DFT results

With r2SCAN meta-GGA, we obtain for Nb11Ru (space group Immm) a calculated band gap of 0.00 eV. Calculations on EuNi₄Sb₂ (space group R3̄m) with HISS yield a calculated band gap of 0.00 eV. Calculations on HfPtO4 (space group Cmmm) with GW (G0W0@r2SCAN) yield a calculated band gap of 2.18 eV. Calculations on Hf₂NbSe₂Te₄ (space group P3m1) (under uniaxial strain of +0.5% in the [112̄0] direction) with HSE12s yield a calculated band gap of 0.00 eV. Calculations on C₁₇H₁₄BrNO₄ (space group P1̄) with HSE06 hybrid DFT yield a calculated band gap of 3.91 eV. With G0W0 with spin-orbit coupling, we obtain for Hg₅Re₂O₁₀ (space group P2₁/c) a calculated band gap of 2.89 eV. With DFT (PBEsol), we obtain for Sc₂HfTiRu₂Co₂ (space group P4mm) (sheared by +1.12% between the [001] and [110] axes) a calculated band gap of 0.00 eV. With LMBJ, we obtain for CaIrO3-type Al2O3 (space group Cmcm) a calculated band gap of 6.55 eV. In experiments on Al2O3 (phase not stated), the band gap is 8.7 eV. Calculations on γ-gallium monoselenide (under uniaxial strain of +1.6% in the [11̄00] direction) with DD-r2SCANH yield a calculated band gap of 1.94 eV. Experiment gives unstrained GaSe (R3m) a band gap of 2.1 eV (Photoluminescence). With DFT-LDA, we obtain for Ba2CaSnTe4 (space group P2/m) a calculated band gap of 1.22 eV. Calculations on CaGaAlSe₂S₂ (space group P2₁) ((010) plane strained biaxially by -0.8%) with TASK yield a calculated band gap of 2.45 eV. Calculations on Cr₂PaTiO₈ (space group I4̄m2) with HSE06 hybrid DFT yield a calculated band gap of 2.26 eV. With PBEsol+SOC, we obtain for NbMn₂S₆ (space group C2/m) a calculated band gap of 0.00 eV. With r2SCAN+D3(BJ), we obtain for carbon diselenide (CSe₂) (space group P4₂/mnm) (under 3 GPa pressure) a calculated band gap of 1.59 eV. With HSE06 hybrid DFT, we obtain for ThTa2O7 (space group C2/m) a calculated band gap of 4.27 eV. Calculations on Cs₄NaCe₃Se₈ (space group R3̄m) with r2SCAN+rVV10 yield a calculated band gap of 0.00 eV. Calculations on ScAlN₂ (space group R3̄m) with HSE06 hybrid DFT yield a calculated band gap of 1.89 eV. Calculations on Al2VSe4 (space group P-3m1) with HSE06 hybrid DFT yield a calculated band gap of 1.66 eV. Calculations on Nb₃W₆Ta₂Mo (space group Immm) (under 1.5 GPa pressure) with DFT (PBEsol) yield a calculated band gap of 0.00 eV. With optB88-vdW, we obtain for rhombohedral BaBiO3 (space group R-3) (-1.6% uniaxial strain along [0001]) a calculated band gap of 0.18 eV. With r2SCAN+rVV10, we obtain for K₂P₂S₆ (space group Immm) a calculated band gap of 1.89 eV. Calculations on MgTe2 (space group Pbca) with HSE06 hybrid DFT yield a calculated band gap of 1.63 eV. With HSE06 hybrid DFT, we obtain for BiMgO₃ (space group R3) a calculated band gap of 1.98 eV. With r2SCAN meta-GGA, we obtain for Ru₃V₂O₁₀ (space group P4₂/mnm) a calculated band gap of 0.00 eV. With DFT-LDA, we obtain for berthierite (FeSb₂S₄) a calculated band gap of 0.06 eV. Calculations on In₃GaN₄ (space group Cm) with HSE06 hybrid DFT yield a calculated band gap of 1.06 eV. With HSE06 hybrid DFT, we obtain for In₄As₃Sb (space group P4̄m2) a calculated band gap of 0.22 eV. Calculations on CaSc₂ZrO₆ (space group R3) with HSE06 hybrid DFT yield a calculated band gap of 6.13 eV. Calculations on ScAgP₂Se₆ (space group P3̄1c) with HSE06+D3 yield a calculated band gap of 2.59 eV. Calculations on C20H14N2 (space group P-1) (at 1 GPa) with optB88-vdW yield a calculated band gap of 1.99 eV. Calculations on Co₂NpCl₈ (space group C2/c) with r2SCAN+U+rVV10 yield a calculated band gap of 1.34 eV. Calculations on NaCeP₄O₁₂ (space group P2₁/c) with HSE06 hybrid DFT yield a calculated band gap of 4.80 eV.